Computed values

N4 Ti3 Zr1 (Cmmm) / r2SCAN, harmonic / upper edge divided by lower edge of the lowest-frequency gap in the r2SCAN phonon spectrum (set to 1 without a gap): 1.45 / E_ZPE (r2SCAN): 68.7 meV atom⁻¹ / S_vib(298 K, r2SCAN): 134.4 J/(mol K)
Zr3Pd2N (Cmmm) / DFT (r2SCAN) / E_above_hull: 93 meV atom⁻¹ / E_coh: 6.04 eV/atom / total density of states (TDOS) at EF: 0.64 per eV per atom / bare electronic specific heat coefficient γ: 9.06 mJ/(mol K²) / theoretical density: 8.35 g/cm3
AlPSe2S2 (C2) / r2SCAN+rVV10, harmonic, at constant volume (remark: relaxed again to a c axis 19% shorter than its try's) / harmonic heat capacity CV at 298 K (r2SCAN): 128.4 J/(mol K)
MgAl₂O₄ spinel (Fd3̄m) / r2SCAN, harmonic / upper edge divided by lower edge of the lowest-frequency gap in the r2SCAN phonon spectrum (set to 1 without a gap): 1 / E_ZPE (r2SCAN): 88.1 meV atom⁻¹ / S_vib(298 K, r2SCAN): 79.1 J/(mol K) [measured: standard entropy = 80.63 J/(mol K) (spinel, 298 K, calorimetry)]
Ge4 Ni1 Pd3 Y2 (P4̄m2) / DFT (r2SCAN) / E_above_hull: 59 meV atom⁻¹ / E_coh: 4.82 eV/atom / total density of states (TDOS) at EF: 0.55 per eV per atom / bare electronic specific heat coefficient γ: 12.9 mJ/(mol K²) / theoretical density: 7.90 g/cm3
B1 Ga1 P2 (Cm) / DFT (r2SCAN) / mean coefficient of linear thermal expansion at T = 300 K: 4.196 ppm/°C / Grüneisen coefficient at a temperature of 300 K: 0.724 / constant-pressure heat capacity at 300 K: 76.16 J/(mol K) / entropy at 298.15 K: 72.08 J/(mol K)
Co3 Ir1 (C2/m) / PBEsol+DMFT / Sommerfeld coefficient: 41.16 mJ/(mol K²)
orthorhombic perovskite CaRuO₃ / PBEsol+DMFT / Sommerfeld coefficient: 36.605 mJ/(mol K²) [measured: Sommerfeld coefficient = 73 mJ/(mol K²) (from the specific heat)]
Ca1 Ge2 Mg1 Pd1 (I4̄m2) / DFT (r2SCAN) / E_above_hull: 12 meV atom⁻¹ / E_coh: 3.77 eV/atom / total density of states (TDOS) at EF: 0.27 per eV per atom / bare electronic specific heat coefficient γ: 3.15 mJ/(mol K²) / theoretical density: 5.38 g/cm3
NaI3O8 (P-4) / DFT (r2SCAN) / 50 K vibrational entropy: 37 J/(mol K) / 100 K vibrational entropy: 102 J/(mol K) / 200 K vibrational entropy: 214 J/(mol K) / 298 K vibrational entropy: 299 J/(mol K) / 600 K vibrational entropy: 481 J/(mol K) / 1000 K vibrational entropy: 626 J/(mol K)
B2 Ca1 Co3 (P6/mmm) / DFT (r2SCAN) / E_above_hull: 75 meV atom⁻¹ / E_coh: 4.99 eV/atom / total density of states (TDOS) at EF: 0.27 per eV per atom / bare electronic specific heat coefficient γ: 3.78 mJ/(mol K²) / theoretical density: 6.25 g/cm3
Au2 Sn1 Zn2 (P4/mbm) / DFT (r2SCAN) / E_above_hull: 81 meV atom⁻¹ / E_coh: 2.71 eV/atom / total density of states (TDOS) at EF: 0.35 per eV per atom / bare electronic specific heat coefficient γ: 4.10 mJ/(mol K²) / theoretical density: 11.81 g/cm3 / DFT+SOC formation energy: -0.113 eV/atom
Hf2 In3 Zr1 (Cmmm) / DFT (r2SCAN) / E_above_hull: 0.0 meV atom⁻¹ / E_coh: 4.59 eV/atom / total density of states (TDOS) at EF: 0.56 per eV per atom / bare electronic specific heat coefficient γ: 7.98 mJ/(mol K²) / theoretical density: 10.18 g/cm3 / DFT+SOC formation energy: -0.322 eV/atom
Al5 Co1 Ir4 (P4/mmm) / PBEsol+DMFT / Sommerfeld coefficient: 7.26 mJ/(mol K²)
Sc2NiOs3 (R-3m) / DFT (r2SCAN) / E_above_hull: 0.0 meV atom⁻¹ / E_coh: 6.62 eV/atom / total density of states (TDOS) at EF: 0.49 per eV per atom / bare electronic specific heat coefficient γ: 7.02 mJ/(mol K²) / theoretical density: 12.62 g/cm3 / DFT+SOC formation energy: -0.457 eV/atom
B3 V1 (R3̄m) / DFT (r2SCAN) / lowest zone-center optical phonon frequency (negative if imaginary): 292.8 cm^-1 / mean coefficient of linear thermal expansion at T = 300 K: 5.511 ppm/°C / Grüneisen coefficient at a temperature of 300 K: 1.122 / constant-pressure heat capacity at 300 K: 61.28 J/(mol K) / entropy at 298.15 K: 41.56 J/(mol K)
Ge1 Mg2 Sn1 Sr1 (I4mm) / DFT (r2SCAN) / E_above_hull: 23 meV atom⁻¹ / E_coh: 2.98 eV/atom / total density of states (TDOS) at EF: 0.24 per eV per atom / bare electronic specific heat coefficient γ: 2.90 mJ/(mol K²) / theoretical density: 4.23 g/cm3 / DFT+SOC formation energy: -0.507 eV/atom
As2 Se1 Y3 (Immm) / DFT (r2SCAN) / E_above_hull: 0.0 meV atom⁻¹ / E_coh: 5.39 eV/atom / total density of states (TDOS) at EF: 0.26 per eV per atom / bare electronic specific heat coefficient γ: 3.66 mJ/(mol K²) / theoretical density: 5.62 g/cm3
As2 Gd1 K3 S8 (C2/c) / r2SCAN+rVV10 / CV,m at 50 K: 116 J/(mol K) / CV,m at 100 K: 210 J/(mol K) / CV,m at 200 K: 291 J/(mol K) / CV,m at 298 K: 319 J/(mol K) / CV,m at 600 K: 342 J/(mol K) / CV,m at 1000 K: 346 J/(mol K)
Al2 Cu3 Se6 (I4̄2d) / DFT (r2SCAN) / E_above_hull: 92 meV atom⁻¹ / E_coh: 3.59 eV/atom / total density of states (TDOS) at EF: 0.70 per eV per atom / bare electronic specific heat coefficient γ: 18.1 mJ/(mol K²) / theoretical density: 4.88 g/cm3
Al2 Pd1 Ti1 (P4/mmm) / DFT (r2SCAN) / E_above_hull: 11 meV atom⁻¹ / E_coh: 4.68 eV/atom / total density of states (TDOS) at EF: 0.34 per eV per atom / bare electronic specific heat coefficient γ: 3.24 mJ/(mol K²) / theoretical density: 5.71 g/cm3
Cr2 Gd1 Si2 (I4/mmm) / DFT (r2SCAN) / E_above_hull: 0.0 meV atom⁻¹ / E_coh: 4.61 eV/atom / total density of states (TDOS) at EF: 0.45 per eV per atom / bare electronic specific heat coefficient γ: 5.30 mJ/(mol K²) / theoretical density: 6.12 g/cm3
Co1 Fe1 Mg1 (Imma) / DFT (r2SCAN) / E_above_hull: 192 meV atom⁻¹ / E_coh: 3.65 eV/atom / total density of states (TDOS) at EF: 0.54 per eV per atom / bare electronic specific heat coefficient γ: 3.84 mJ/(mol K²) / theoretical density: 5.54 g/cm3
C2 Ti2 V1 (C2/m) / DFT (r2SCAN) / CV,m at 50 K: 5.0 J/(mol K) / CV,m at 100 K: 27.5 J/(mol K) / CV,m at 200 K: 67.0 J/(mol K) / CV,m at 298 K: 89.5 J/(mol K) / CV,m at 600 K: 113.5 J/(mol K) / CV,m at 1000 K: 120.5 J/(mol K)